[HSE06] Cs3NaNp2Se6 in #12: calculated E_g (direct) = 2.33 eV
[r2SCAN] CaSn2S3 in #11: calculated E_g (direct) = 1.15 eV, calculated E_gap with SO coupling = 1.11 eV
[G0W0@HSE06] chalcopyrite ZnGeP2 in I-42d, on the r2SCAN structure: calculated E_g (direct) = 2.24 eV [expt.: smallest direct gap 2.37 eV (chalcopyrite, 298 K)]
[HSE06] Ba3PaZr2O9 in P-3m1: calculated E_g (direct) = 1.02 eV
[HSE06] CuMnSbO6 in #102: calculated E_g (direct) = 2.01 eV, calculated E_gap with SO coupling = 1.80 eV
[GW (G0W0@r2SCAN)] Mn2Ga2S5 in P-3m1: calculated E_g (direct) = 1.84 eV, calculated E_gap with SO coupling = 1.59 eV, QP renormalization factor Z_VBM = 0.74, Z(CBM) = 0.79 [expt.: smallest direct gap 1.92 eV (powder, diffuse reflectance), band gap 1.58 eV (powder, diffuse reflectance)]
[HSE06] RuMo2Se4 in #2: calculated E_g (direct) = 1.07 eV, calculated E_gap with SO coupling = 0.99 eV [expt.: RuMo2Se4 (Chevrel phase, R-3): band gap 1.3 eV]
[HSE06] Rb2Hg2PdI4 in #139: calculated E_g (direct) = 0.57 eV, calculated E_gap with SO coupling = 0.33 eV, calculated direct gap E_g,dir with spin-orbit coupling included = 0.59 eV
[HSE06] Ba2PbPuO6 in #225: calculated E_g (direct) = 2.82 eV
[HSE06] LiTl2RhCl6 in #164: calculated E_g (direct) = 3.15 eV, calculated E_gap with SO coupling = 2.98 eV, calculated direct gap E_g,dir with spin-orbit coupling included = 3.13 eV
[HSE06] Ag2HgSe2 in #12: calculated E_g (direct) = 1.76 eV, calculated E_gap with SO coupling = 1.15 eV
[r2SCAN] K2Li2ZrO4 in #12: calculated E_g (direct) = 4.37 eV
[HSE06] CsRbGa2As2O7 in Imm2: calculated E_g (direct) = 4.91 eV, calculated E_gap with SO coupling = 4.81 eV
[HSE06] Ni2Mo3O8 in P63mc: calculated E_g (direct) = 2.86 eV, calculated density = 6.30 g/cc
[HSE06] Zn3MnSe4 in #121: calculated E_g (direct) = 2.49 eV
[HSE06] CsRb3Zn2H8 in #164: calculated E_g (direct) = 3.99 eV, calculated E_gap with SO coupling = 3.98 eV
[HSE06] Pb2InUS6 in #146: calculated E_g (direct) = 2.04 eV
[HSE06] Cd4SiSe6 in #9: calculated E_g (direct) = 1.79 eV, calculated E_gap with SO coupling = 1.75 eV [expt.: band gap 1.74 eV (single crystal, direct, photocurrent quantum yield spectra), band gap 1.95 eV (monoclinic)]
[HSE06] UO2(H2PO2)2·H2O in #14: calculated E_g (direct) = 4.52 eV, calculated E_gap with SO coupling = 4.28 eV, calculated direct gap E_g,dir with spin-orbit coupling included = 4.28 eV
[HSE06] Fr3PtH5 in P4/mbm: calculated E_g (direct) = 3.23 eV, calculated E_gap with SO coupling = 2.56 eV, calculated direct gap E_g,dir with spin-orbit coupling included = 3.12 eV
[HSE06] AgAs2O6 in #12: calculated E_g (direct) = 1.93 eV
[HSE06] SrMgZnN2 in #143: calculated E_g (direct) = 2.15 eV
[HSE06] CaFeO2 in #113: calculated E_g (direct) = 2.89 eV
[r2SCAN+rVV10] C8H4N2 in Pmn21: calculated E_g (direct) = 3.67 eV